Simulation summary

KHCO3 in P1, no. 1 | DFT-r2SCAN | magnetic moment 0.00 μ_B/atom
NbTiSiGe in Cmm2, no. 35 | DFT-r2SCAN | cell length a 3.608 Å | unit-cell parameter b 4.640 Å | unit-cell parameter c 7.549 Å | density 6.345 g cm⁻³ | mean NN distance 2.571 Å
BiThO6I in Pc, no. 7 | r²SCAN+D4 | formation energy from the elements -1.90 eV/atom
ZrGaS3 in P3m1, no. 156 | r²SCAN+rVV10 | calculated smallest valence-to-conduction band separation at the same k-point 1.37 eV
AlBN2 in R3m, no. 160, (0001) plane strained biaxially by +1.6% | optB88-vdW | cell volume per atom 8.6 Å³ per atom
rock-salt CaSe in Fm-3m | DFT (LDA) (remark: without LO-TO splitting) | top zone-centre optical mode 192 cm⁻¹ [expt.: highest zone-centre phonon 168 cm⁻¹ (single crystal, infrared reflection)]
Ga2Ir2Sr in I4/mmm, no. 139 | DFT-r2SCAN | density 10.52 g cm⁻³ | decomposition energy (negative if stable) 93 meV per atom | cohesive energy per atom 4.92 eV/atom | DOS at the Fermi level 0.37 per eV per atom
V3GeN in Cmcm, no. 63 | DFT-r2SCAN | density 6.78 g cm⁻³ | cohesive energy per atom 5.34 eV/atom | DOS at the Fermi level 0.73 per eV per atom
Ba6Cs3Ge2Cl7 in P-31m, no. 162 | DFT-r2SCAN | cell volume per atom 38.9 Å³ per atom
Cr2ScK4F12 in Fdd2, no. 43 | r²SCAN+U | decomposition energy (negative if stable) 38 meV per atom
Mo2CeBaO6 in P21, no. 4 | r²SCAN+U | cell volume per atom 13.5 Å³ per atom
Ba2FeZrO6 in Fm-3m | r²SCAN+U | largest atomic magnetic moment 3.64 μB | saturation magnetisation μ_0M_s 0.00 T | modulus of the electron spin polarization P(EF) 0.0 % | energy of the lowest non-ferromagnetic order relative to the ferromagnetic state -8 meV per magnetic atom
Bi3Ag4Mg4Sb in P-43m, no. 215 | DFT-PBEsol | cell volume per atom 23.9 Å³ per atom
NaLaCu2Sb2 in P-6m2 | DFT-r2SCAN | formation energy from the elements -0.62 eV/atom
Ni2FeCr in I4/mmm, no. 139, j: 0.7, double counting: fixed, kelvin: 600 | PBEsol+DMFT at 600 K with J = 0.7 eV and a fixed double counting, paramagnetic | DMFT spectral gap in the paramagnetic state 0.0 eV | DMFT mass enhancement 2.6 | DMFT Sommerfeld coefficient per mole of formula units 54.9 mJ/(mol K²) | DMFT long-time local moment along one axis in the paramagnetic state, maximum over sites 1.5 μB | largest DMFT instantaneous local moment m_inst along the spin quantisation axis 2.58 μB
AuCuSn2 in Pnnm, (010) surface, 14.4 Å film | PET-OMat-S (machine-learned potential) | surface energy σ 0.58 J m-2
β-GaSe | DFT-HSE06 | calculated electronic band gap 1.88 eV [expt.: band gap 2.0 eV]
Lu4O5I2 in P-4m2, no. 115 | DFT-r2SCAN | formation energy from the elements -3.21 eV/atom
B2 YRh in Pm-3m | DFT-r2SCAN | magnetic moment 0.00 μ_B/atom
Lu5Mn6C9 in I-43m, double counting: fixed, kelvin: 600 | PBEsol+DMFT at 600 K with a fixed double counting | magnetic-ion contribution to the states at the poorer edge of the DMFT gap (0 if there is no gap or a wide band sets it) 0.0 % | DMFT average long-lived local moment per Mn atom 0.3 μB
Sb2S3 in R-3m, no. 166, nanosheet, 3 monolayers | SevenNet-l3i5+D3(BJ) (machine-learned potential) | energy of cleavage 0.44 J m-2
ZrHfS2Se2 in Cm, no. 8, nanosheet, 2 monolayers | PET-OMat-S+D3(BJ) (machine-learned potential) | energy of cleavage 0.44 J m-2
Al2PAs in P-4m2, no. 115 | DFT-HSE06 | calculated electronic band gap 1.92 eV
Zr2Cd5S4Cl10 in P-3m1, no. 164 | DFT-r2SCAN | effective mass of electrons 0.95 m_e
rocksalt CdSe | DFT-r2SCAN | density of electronic states g(E) within roughly 0.2 eV on either side of the Fermi level 0.187 states/eV per atom | Fermi velocity averaged over the Fermi surface 3.064 10⁵ m/s | energy relative to wurtzite 106.6 meV per atom
ErAgS2 in I41md, no. 109 | the free ion's multiplets | theoretical free-ion effective moment per f ion at 300 K 9.6 μB
L12 Al3Sc in Pm-3m, no. 221, (111) plane strained biaxially by +2.4% | DFT-PBEsol | density of electronic states g(E) within roughly 0.2 eV on either side of the Fermi level 0.350 states/eV per atom | Fermi velocity averaged over the Fermi surface 6.658 10⁵ m/s | orientationally averaged unscreened plasma frequency 5.657 eV | unscreened plasma energy in the basal plane 5.648 eV | c-axis Drude plasma frequency 5.675 eV | direction-averaged ρλ 12.94 10⁻¹⁶ Ω m²
VCuLi2S4 in I-4, no. 82 | DFT-HSE06 | calculated smallest valence-to-conduction band separation at the same k-point 1.80 eV
tetragonal YC2 in I4/mmm, no. 139, at a pressure of 6 GPa | DFT-r2SCAN | ΔV/V -4.633 %
Cs2GeO3 in Cmcm, no. 63 | r²SCAN+rVV10 | density 4.91 g cm⁻³ | decomposition energy (negative if stable) 32 meV per atom | cohesive energy per atom 4.28 eV/atom
Sr5HgGe2 in I4/mcm | DFT-PBE | density 4.63 g cm⁻³ | decomposition energy (negative if stable) 31 meV per atom | cohesive energy per atom 2.47 eV/atom | DOS at the Fermi level 0.79 per eV per atom
hexagonal Na3P, (0001) plane strained biaxially by +2% | PET-MAD-S 1.6 (machine-learned potential) | lowest Γ-point phonon frequency excluding acoustic modes (imaginary reported as negative) -42.73 cm⁻¹